Simulation summary

| Formula | Symmetry | expt. | Theory | Remark | Result |
|---|---|---|---|---|---|
| ilmenite CoTiO₃ | - | band gap = 2.25 eV | RPBE | - | calculated bandgap 0.4 eV |
| PrOs4Sb12 | Im-3 | band gap = 0 eV (a metal, no gap) | r²SCAN | 4f levels left out | calculated band-gap energy (incl. SOC) 0.00 eV |